{"compound": "orthorhombic Pt2Ni3CuAl6", "space_group": "Amm2, #38", "method": "PET-OMat-S (machine-learned potential)", "cell volume per atom [Å³/atom]": 13.1}
{"compound": "trigonal MgTlO6Cl", "space_group": "P312, #149", "method": "r2SCAN", "remark": "doubtful: two programs disagree under PBEsol", "cell volume per atom [Å³/atom]": 10.9}
{"compound": "tetragonal SrCu2P2", "space_group": "I4/mmm, #139", "method": "r2SCAN", "cell volume per atom [Å³/atom]": 16.6}
{"compound": "tetragonal Hf2Ru3Al", "space_group": "P4/mmm, #123", "method": "r2SCAN", "cell volume per atom [Å³/atom]": 15.7}
{"compound": "tetragonal Zr4MoGe3", "space_group": "I4/mcm, #140", "method": "HSE06", "cell volume per atom [Å³/atom]": 18.3}
{"compound": "orthorhombic Ca3SSe2", "space_group": "Immm, #71", "method": "PBEsol", "cell volume per atom [Å³/atom]": 24.4}
{"compound": "β-gallium sesquioxide", "method": "PBE", "cell volume per atom [Å³/atom]": 11.0, "experiment": "volume = 10.44 Å³/atom (273 K, diffraction)"}
{"compound": "α-cristobalite silicon(IV) oxide", "space_group": "P41212, #92", "system": "+2% uniaxial strain along [001]", "method": "non-SCC DFTB (tight binding)", "cell volume per atom [Å³/atom]": 13.9, "experiment": "unstrained SiO2 (P41212): volume = 14.27 Å³/atom (296 K, diffraction)"}
{"compound": "monoclinic CaClI", "space_group": "C2/m, #12", "system": "+3% uniaxial strain along [001]", "method": "HSE06+D3", "cell volume per atom [Å³/atom]": 36.5}
{"compound": "Ni3C", "space_group": "R-3c", "method": "PBEsol", "cell volume per atom [Å³/atom]": 9.5}
{"compound": "Ti4Ag3", "space_group": "I4/mmm", "method": "MACE-MPA-0 (machine-learned potential)", "cell volume per atom [Å³/atom]": 17.4}
{"compound": "tetragonal CSe2 (carbon diselenide)", "space_group": "P42/mnm, #136", "system": "at 1 GPa", "method": "rVV10", "cell volume per atom [Å³/atom]": 26.8}
{"compound": "tetragonal LaCoSiN", "space_group": "P4/nmm, #129", "method": "r2SCAN", "cell volume per atom [Å³/atom]": 15.0}
{"compound": "tetragonal CaY2Co", "space_group": "P4/mmm, #123", "method": "r2SCAN", "cell volume per atom [Å³/atom]": 28.2}
{"compound": "hexagonal YAgAl", "space_group": "P63/mmc, #194", "method": "PET-OMat-S (machine-learned potential)", "cell volume per atom [Å³/atom]": 21.8}
{"compound": "cubic Ni21B6Sb2", "space_group": "Fm-3m, #225", "method": "r2SCAN", "cell volume per atom [Å³/atom]": 10.0, "experiment": "volume = 10.22 Å³/atom (diffraction)"}
{"compound": "triclinic Sr2B2O5 (distrontium diborate)", "space_group": "P-1, #2", "method": "r2SCAN", "cell volume per atom [Å³/atom]": 14.0, "experiment": "Sr2B2O5 (P21/c): volume = 13.66 Å³/atom (295 K, diffraction)"}
{"compound": "hexagonal CaIn2", "space_group": "P63/mmc, #194", "method": "revTPSS", "cell volume per atom [Å³/atom]": 26.2}
{"compound": "monoclinic MoZrV2Se8", "space_group": "P2/m, #10", "system": "at 1 GPa", "method": "rev-vdW-DF2", "cell volume per atom [Å³/atom]": 20.4}
{"compound": "HgZr(AsO4)2", "space_group": "C2/m", "method": "r2SCAN", "cell volume per atom [Å³/atom]": 15.8}
{"compound": "cubic Cs2NaNdI6", "space_group": "Fm-3m, #225", "method": "r²SCAN+rVV10", "cell volume per atom [Å³/atom]": 46.1}
{"compound": "hexagonal Ba3Sr3As2N2", "space_group": "P63/mmc, #194", "method": "r²SCAN+rVV10", "cell volume per atom [Å³/atom]": 27.9}
{"compound": "orthorhombic MgGa2SiAs4", "space_group": "Ama2, #40", "method": "HSE06", "cell volume per atom [Å³/atom]": 23.2}
{"compound": "rhombohedral Mg2Cu3S4Te", "space_group": "R3m, #160", "system": "-1.5% uniaxial strain along [0001]", "method": "r2SCAN", "cell volume per atom [Å³/atom]": 20.8}
{"compound": "tetragonal LiTaTeO6", "space_group": "P-421m, #113", "method": "r²SCAN+rVV10", "cell volume per atom [Å³/atom]": 11.5}
{"compound": "tetragonal CsMg4SbAs2", "space_group": "P4/mmm, #123", "method": "r²SCAN+rVV10", "cell volume per atom [Å³/atom]": 28.3}
{"compound": "MnNi7", "space_group": "Fm-3m", "system": "at 16 GPa", "method": "HSE06", "cell volume per atom [Å³/atom]": 10.4}
{"compound": "tetragonal OsAgO4", "space_group": "I-4, #82", "method": "r2SCAN", "remark": "doubtful: it relaxed to a cell whose proportions differ from the given one's by over 8%", "cell volume per atom [Å³/atom]": 17.1}
{"compound": "Cd2SnGeN4", "space_group": "I-4", "method": "PBEsol", "cell volume per atom [Å³/atom]": 14.2}
{"compound": "AlB2N3", "space_group": "Cm", "system": "at 5 GPa", "method": "rev-vdW-DF2", "cell volume per atom [Å³/atom]": 8.5}
{"compound": "tetragonal barium dioxide", "method": "r2SCAN", "cell volume per atom [Å³/atom]": 16.9, "experiment": "volume = 16.52 Å³/atom (diffraction)"}
{"compound": "orthorhombic Cs2RbCoF6", "space_group": "Immm, #71", "method": "r²SCAN+U", "cell volume per atom [Å³/atom]": 19.4}